HgGaAlSe3Te (P1) / HSE06 / calculated direct gap E$_{g}$,dir: 2.012 eV / Hill shear modulus: 19.99 GPa / modulus of elasticity (Hill average): 50.24 GPa / isotropic Poisson ratio (VRH): 0.257 / aggregate compressional wave velocity V$_{P}$: 3.294 km/s / speed of sound (shear waves, polycrystal): 1.885 km/s
ordered Cd$_{0.2}$Hg$_{0.4}$Zn$_{0.4}$Se(11$\bar{2}$0) (#160), 8.4 Å film / HISS / calculated direct gap E$_{g}$,dir: 2.210 eV
Cs$_{2}$SiF$_{6}$ (#225), -2% biaxial strain in the (111) plane / GW (G0W0@PBEsol) / calculated direct gap E$_{g}$,dir: 10.83 eV
Ag2InGaTe4 (I-42m), (100) surface, 6.3 Å film / WC / calculated direct gap E$_{g}$,dir: 1.034 eV [experiment: AgGa0.5In0.5Te2 (alloy, I-42d): band gap 1.16 eV (film, 295 K, optical absorption edge)]
ordered Ba$_{0.5}$Sr$_{0.5}$As (#187), on the lattice of BaCaAs2 / HSE06 / calculated direct gap E$_{g}$,dir: 1.167 eV
CdPbTe2 (R3m) / evGW0@r2SCAN / calculated direct gap E$_{g}$,dir: 1.612 eV
ordered ZnGe$_{0.5}$Si$_{0.5}$N$_{2}$ (#121) / r2SCAN / calculated direct gap E$_{g}$,dir: 2.290 eV
ordered ZnS$_{0.2}$Se$_{0.8}$ (#160), +1.2% biaxial strain in the (11-20) plane / HSE06 / calculated direct gap E$_{g}$,dir: 2.385 eV [experiment: ZnS0.2Se0.8 (P63mc): band gap 2.84 eV (nanostructure, UV-vis absorption edge)]
InAsSSe3 (P1, triclinic) / r2SCAN0 / calculated direct gap E$_{g}$,dir: 3.610 eV
NaNCO (R3m) / PBEsol / calculated direct gap E$_{g}$,dir: 4.573 eV
NbFeSb (F-43m), -1% biaxial strain in the (001) plane / LDA / calculated direct gap E$_{g}$,dir: 1.175 eV
ordered GaP$_{0.75}$As$_{0.25}$ (#160) / HSE06 / calculated direct gap E$_{g}$,dir: 2.130 eV / harmonic average of the effective mass of holes over crystal directions: 0.222 m_e
ordered Ga$_{0.5}$Al$_{0.5}$As$_{0.75}$Sb$_{0.25}$ (#35), +3% uniaxial strain along [010], other dimensions held / HSE06 / calculated direct gap E$_{g}$,dir: 0.926 eV / ΔE vs. the undeformed cell: 8.464 meV per atom / axial stress under uniaxial loading (tensile positive): 3.603 GPa
ScSnSbTe4 (R3m), +1% uniaxial strain along [0001] / HSE06 / calculated direct gap E$_{g}$,dir: 0.730 eV
AgCNSe (#58), +1.2% biaxial strain in the (010) plane / PBEsol / calculated direct gap E$_{g}$,dir: 1.748 eV
RbNa$_{2}$SbSeS$_{3}$ (#8) / DD-PBE0 / calculated direct gap E$_{g}$,dir: 4.010 eV
Sn$_{2}$HfSiO$_{6}$ (#146), -3% biaxial strain in the (0001) plane / GW (G0W0@HSE06) / calculated direct gap E$_{g}$,dir: 5.021 eV
ordered Ga$_{0.625}$Al$_{0.375}$Te$_{0.375}$Se$_{0.625}$ (#156), at 1 GPa / GW (G0W0@r2SCAN) / calculated direct gap E$_{g}$,dir: 1.729 eV
Li$_{2}$NaInCl$_{6}$ (#146), -0.8% biaxial strain in the (10-10) plane / r2SCAN+D3(BJ) / calculated direct gap E$_{g}$,dir: 4.417 eV
Ga$_{2}$SeTe$_{2}$ (#9), -1% biaxial strain in the (010) plane / PBEsol / calculated direct gap E$_{g}$,dir: 0.873 eV [experiment: unstrained Ga2SeTe2 (defect zincblende with ordered vacancy planes, F-43m): band gap 1.22 eV (optical transmission and reflectance)]
SrBiSe2F (P4/nmm) / HSE06+D3 / calculated direct gap E$_{g}$,dir: 0.961 eV
AlGeO$_{3}$ (#162), at 10 GPa / evGW0@PBEsol / calculated direct gap E$_{g}$,dir: 7.005 eV
chalcopyrite MgGeAs$_{2}$, at 1.5 GPa / MS-PBEl / calculated direct gap E$_{g}$,dir: 1.162 eV
Na2UO4 (Pbam) / DD-r2SCANH+SOC / calculated direct gap E$_{g}$,dir: 4.866 eV
BaSP$_{2}$O$_{8}$ (#12) / AM05 / calculated direct gap E$_{g}$,dir: 2.692 eV
GeBi$_{2}$Se$_{4}$ (#166), at 0.5 GPa / LDA (VWN) / calculated direct gap E$_{g}$,dir: 0.308 eV
Cu$_{2}$SiS$_{3}$ (#36), +2.25% biaxial strain in the (010) plane, other dimensions held / HISS / calculated direct gap E$_{g}$,dir: 3.074 eV [experiment: unstrained Cu2SiS3 (Cc): band gap 2.56 eV (powder)]
Mg3BN3 (P4/mmm), (110) surface, 8.7 Å film / r2SCAN / calculated direct gap E$_{g}$,dir: 1.310 eV
alpha-La$_{2}$W$_{2}$O$_{9}$ / r2SCANh / calculated direct gap E$_{g}$,dir: 4.266 eV
Cs3SO4H (P-43m) / PBEsol / calculated direct gap E$_{g}$,dir: 2.857 eV
C2I4O2Pt2 (C2/c) / DD-r2SCANH / calculated direct gap E$_{g}$,dir: 3.226 eV
ordered In$_{0.2}$Al$_{0.8}$N (#44), -3% biaxial strain in the (001) plane, other dimensions held / HSE06 / calculated direct gap E$_{g}$,dir: 3.719 eV [experiment: In0.2Al0.8N (alloy, P63mc): band gap 4.44 eV (film, in the basal plane, 300 K, spectroscopic ellipsometry)]